Pb$_2$VBr$_6$ [#148] / r2SCAN+U+rVV10 / m$_e$* in the ab plane 0.49 mₑ / effective mass of electrons along the crystallographic c axis 0.47 mₑ
KFePt$_2$O$_6$ [#162] / r2SCAN+U / computed minimum direct band gap 2.31 eV
LaPd$_2$Al [#62] / DFT-r2SCAN / principal EFG component V$_{zz}$ at the La site 4.23 ×10²¹ V/m² / quadrupole asymmetry parameter for lanthanum 0.14 / La NQCC (absolute value) 21.1 MHz / highest zero-field quadrupole resonance frequency of the La nuclei 4.51 MHz / principal EFG component V$_{zz}$ at the Pd site -8.93 ×10²¹ V/m² / quadrupole asymmetry parameter for palladium 0.83
SrNi$_2$(PO$_4$)$_2$·2H$_2$O(20$\bar{1}$) surface [#12], top layer a half layer of SrNi$_2$, then 2 O, from the bulk band edges / DFT-HSE06 / surface ionisation energy 6.56 eV
LaYBi$_2$ [#166] / r2SCAN+rVV10 (remark: metallic, and in good metals electrons carry most of the heat) / Pugh's ratio B/G 1.71 / longitudinal speed of sound 3.55 km s⁻¹ / transverse elastic wave velocity v$_t$ 2.04 km s⁻¹ / average elastic wave velocity v$_m$ 2.26 km s⁻¹ / θ$_D$ 209 K / minimum lattice thermal conductivity κ$_{min}$ 0.41 W m⁻¹ K⁻¹
P2O5 [Fdd2], interstitial Cu / DD-RSH-CAM / (2+/+) CTL above the VBM 5.20 eV / (2+/+) CTL below the CBM 5.56 eV / (+/-) CTL above the VBM 7.50 eV / (+/-) CTL below the CBM 3.26 eV
YAP (YAlO$_3$), (001)-oriented surface / DFT-r2SCAN / surface formation energy 1.81 J m-2
Pt3Ga2As [Cmcm] / DFT-r2SCAN / reflectivity at 450 nm 51 % / reflectivity at 550 nm 54 % / reflectivity at 633 nm 57 % / reflectivity at 650 nm 57 %
low-cristobalite AlPO4 [C2221] / DFT-HSE06 / ε$_{inf}$ 2.11 / n 1.45 / birefringence Δn 0.003 / below-gap reflectance 0.034 / clamped-ion polarisability 5.69 Å³ per formula unit [measured: AlPO4 (P3221): electronic permittivity = 2.35 (along c, optical value quoted from Weber's handbook); AlPO4 (berlinite, P3121): refractive index = 1.524 (mean of ordinary and extraordinary indices, wavelength not clearly stated)]
Th$_2$Ir$_6$B(110) surface [#225] / DFT-r2SCAN / workfunction 4.06 eV
MoS$_2$/SnSe$_2$ heterobilayer / r2SCAN+rVV10 with HSE06 band edges (remark: this method failed a lab check: barrier for holes) / VBO (SnSe$_2$ relative to MoS$_2$) -0.272 eV
Ag$_2$AuSb$_4$ [#12], under biaxial strain of -0.5% in the (001) plane / DFT-PBEsol / volume per atom 24.1 Å^3/atom
Na4Sc3CrO8 [R-3m] / r2SCAN+U / valence-band separation E$_{v1}$ − E$_{v2}$ within the VBM spin channel 0.09 eV
SrPdAs$_2$ [#63] / DFT-r2SCAN / spectral extent of optical hyperbolicity 0.00 eV / mean imaginary part of the interband dielectric function from 800 to 2500 nm 29
SrMo6Te8 [R-3] / r2SCAN+rVV10 / ρλ product along the least favorable axis 121 ×10⁻¹⁶ Ω m²
Ti$_3$Al [#221], in the unit cell of Ti$_3$In / DFT-r2SCAN / average nearest-neighbor distance 2.937 Å / average nearest-neighbor distance at the 12-coordinate Al site 2.937 Å
CaEu3Nb2O9 [P-3m1] / DFT-r2SCAN / ΔH$_f$ -3.14 eV atom⁻¹
LaIr$_5$Si$_2$ [#71] / DFT-r2SCAN / imaginary part of the dielectric constant due to interband transitions at 3 eV 14 / imaginary part of the dielectric constant due to interband transitions at 5 eV 8.0
Hf$_4$Ag$_3$PdCu$_4$ [#42] / DFT-HSE06 / computed electronic band gap 0.00 eV
LiBaAsF$_6$ [#149] / DFT-r2SCAN / average Bader charge of Li 0.92 e / average Bader charge of Ba 1.77 e / average Bader charge of As 2.03 e / average Bader charge of F -0.79 e
Ba$_2$CdAs$_2$ [#36], n-type carriers / HSE06 with spin–orbit coupling / Seebeck coefficient at 900 K and a carrier concentration of 1e+18 cm⁻³ -436 uV/K / Seebeck coefficient at 900 K and a carrier concentration of 1e+19 cm⁻³ -249 uV/K / Seebeck coefficient at 900 K and a carrier concentration of 1e+20 cm⁻³ -118 uV/K
Y$_6$SnAs$_2$Se$_3$ [#12] / r2SCAN+rVV10 / C11 174 GPa / C12 26.7 GPa / C13 28.9 GPa / C22 137 GPa / C23 66.6 GPa / C33 135 GPa
Pd9PtSn2 [P4/mmm] / DFT-r2SCAN / reflectivity at 450 nm 59 % / reflectivity at 550 nm 62 % / reflectivity at 633 nm 65 % / reflectivity at 650 nm 65 %
Ag2MgSiS4 [I-4], Ni on Mg's site, in the growth that favours it most / r2SCAN with HSE06 band edges (remark: further charges may be stable) / energy of formation for net charge +2 with the electron chemical potential at the VBM 0.33 eV / energy of formation for net charge +1 with the electron chemical potential at the VBM -0.23 eV / energy of formation for net charge 0 with the electron chemical potential at the VBM 0.23 eV / energy of formation for net charge -1 with the electron chemical potential at the VBM 2.24 eV / energy of formation for net charge -2 with the electron chemical potential at the VBM 5.47 eV